compound & space group & system & functional & computed band gap [eV] & measured \\
\hline
UO2F2 & R-3m & sheet, 4 layers & HISS & 6.43 & - \\
Sr$_4$BiS$_2$ & Cmcm, orthorhombic & - & hybrid DFT (HSE06) & 0.63 & - \\
GdPtSi & - & (110) surface slab, about 7 Å thick & HSEsol & 0.00 & - \\
NaSr$_2$YF$_8$ & I-4m2, tetragonal & - & hybrid DFT (HSE06) & 8.98 & - \\
Ca3Ga3Si2TaO14 & P321 & - & mTASK & 5.79 & - \\
Ga2Si2O7 & C2/c & - & hybrid DFT (HSE06) & 5.94 & - \\
Hf2TiRu & P4/mmm & +1.5% biaxial strain in the (001) plane & OFR2 & 0.00 & - \\
TiMoN$_2$ & P-6m2, hexagonal & no spin & r2SCANh & 0.00 & - \\
cobalt digermanide (CoGe$_2$) & Pnnm, orthorhombic & - & hybrid DFT (HSE06) & 0.00 & CoGe2 (phase not stated): band gap 0 eV (metallic, no gap) \\
Ba$_2$InO$_3$F & P4/nmm, tetragonal & - & hybrid DFT (HSE06) & 3.62 & band gap 4.28 eV (powder, diffuse reflectance) \\
minium (red lead) & - & on the r2SCAN structure & HISS & 2.49 & band gap 2.25 eV (red lead) \\
CaPtPdGa$_5$ & Imm2, orthorhombic & - & DFT (PBEsol) & 0.00 & - \\
β-mercury sulfide & - & - & hybrid DFT (HSE06) & 0.36 & HgS (F-43m): optical gap 0.54 eV (film, absorption edge from transmission and reflection) \\
Y$_3$MnS$_6$ & Cmc2$_1$, orthorhombic & - & hybrid DFT (HSE06) & 0.83 & - \\
tetragonal cesium lead bromide & - & -1% uniaxial strain along [001] & hybrid DFT (HSE06) & 2.52 & - \\
zircon-type LuVO4 & I41/amd & - & revPBE & 2.91 & band gap 3.76 eV (optical absorption) \\
Cu$_2$AsS$_3$ & Cmc2$_1$, orthorhombic & - & DFT (r2SCAN) & 0.00 & - \\
C$_{16}$H$_{12}$Cl$_2$N$_4$Zn & P-1, triclinic & - & hybrid DFT (HSE06) & 3.08 & - \\
SnGeSi$_4$ & I-4m2, tetragonal & +1.2% shear strain between [110] and [001] & PBE0 & 1.52 & - \\
YbPt(CO$_3$)$_2$ & P-1, triclinic & - & hybrid DFT (HSE06) & 0.95 & - \\
KHgCl$_3$ & C2/m, monoclinic & - & hybrid DFT (HSE06) & 3.96 & - \\
LiRhSnO$_4$ & Imma, orthorhombic & - & hybrid DFT (HSE06) & 3.40 & - \\
MgPtP & P-6m2 & on the lattice of MgNiP & hybrid DFT (HSE06) & 0.00 & - \\
TiAu$_2$Cu & P4/mmm, tetragonal & (110) slab, 4.2 Å film & PBEsol+DMFT & 0.00 & - \\